Values from experiment

## EuAuSb (Ni2In type, P63/mmc, Z = 2, powder, X-ray diffraction)
Experimental results
unit-cell volume: 160.2 Å³, or 26.70 Å³ per atom

## SiC (fcc, F-43m, Z = 4)
Experimental results
unit-cell volume: 82.31 Å³, or 10.29 Å³ per atom

## Eu3Ni13B2 (P6/mmm, Z = 1, 298 K)
Experimental results
unit-cell volume: 233.9 Å³, or 12.99 Å³ per atom

## SnO2 (P42/mnm, Z = 2, diffraction)
Experimental results
unit-cell volume: 71.51 Å³, or 11.92 Å³ per atom

## Te2Ru (Pa-3, 12 atoms per cell, diffraction)
Experimental results
unit-cell volume: 261 Å³, or 21.75 Å³ per atom

## TlCl (Pm-3m, 2 atoms per cell, 99.999% purity)
Experimental results
unit-cell volume: 56.73 Å³, or 28.36 Å³ per atom

## NbO (Pm-3m, Z = 3, diffraction)
Experimental results
unit-cell volume: 74.09 Å³, or 12.35 Å³ per atom

## AuSb2 (aurostibite, Pa-3, Z = 4)
Experimental results
unit-cell volume: 293.5 Å³, or 24.46 Å³ per atom

## NbZn3 (Cu3Au type, Pm-3m, Z = 1)
Experimental results
unit-cell volume: 60.79 Å³, or 15.20 Å³ per atom

## Sr5B3ClO9 (C2221, 72 atoms per cell, diffraction)
Experimental results
unit-cell volume: 1054 Å³, or 14.64 Å³ per atom

## Mg3B7ClO13 (F-43c, 192 atoms per cell, diffraction)
Experimental results
unit-cell volume: 1772 Å³, or 9.23 Å³ per atom

## Tl2CdGeTe4 (I-42m, 16 atoms per cell, 175 K, diffraction)
Experimental results
unit-cell volume: 497.3 Å³, or 31.08 Å³ per atom

## Na2KSb (Fm-3m, Z = 4, X-ray diffraction)
Experimental results
unit-cell volume: 460.8 Å³, or 28.80 Å³ per atom

## SmMgPt (P-62m, 9 atoms per cell, diffraction)
Experimental results
unit-cell volume: 196.4 Å³, or 21.82 Å³ per atom

## ReBiO4 (Cmcm, Z = 4, diffraction)
Experimental results
unit-cell volume: 316.8 Å³, or 13.20 Å³ per atom

## NiCl2 (CdCl2 type, R-3m, hexagonal axes, 9 atoms per cell, 298 K)
Experimental results
unit-cell volume: 181.5 Å³, or 20.17 Å³ per atom

## TiAg (B11, P4/nmm, Z = 2)
Experimental results
unit-cell volume: 68.46 Å³, or 17.11 Å³ per atom

## YGa (Cmcm, Z = 4)
Experimental results
unit-cell volume: 190.3 Å³, or 23.79 Å³ per atom

## Ba2CuSi2O7 (P-421m, 24 atoms per cell, diffraction)
Experimental results
unit-cell volume: 364.6 Å³, or 15.19 Å³ per atom

## Mn3PdN (Pm-3m, Z = 1, 295 K)
Experimental results
unit-cell volume: 63.03 Å³, or 12.61 Å³ per atom

## LiPF6 (R-3, hexagonal axes, 24 atoms per cell, single crystal, single-crystal XRD)
Experimental results
unit-cell volume: 266.7 Å³, or 11.11 Å³ per atom

## Sr2ZnMoO6 (I4/m, 20 atoms per cell, diffraction)
Experimental results
unit-cell volume: 249.3 Å³, or 12.46 Å³ per atom

## Tb(HO)3 (P63/m, 14 atoms per cell)
Experimental results
unit-cell volume: 124.4 Å³, or 8.89 Å³ per atom

## K7SrLu2B15O30 (R32, hexagonal axes, 165 atoms per cell, 296 K, diffraction)
Experimental results
unit-cell volume: 2246 Å³, or 13.61 Å³ per atom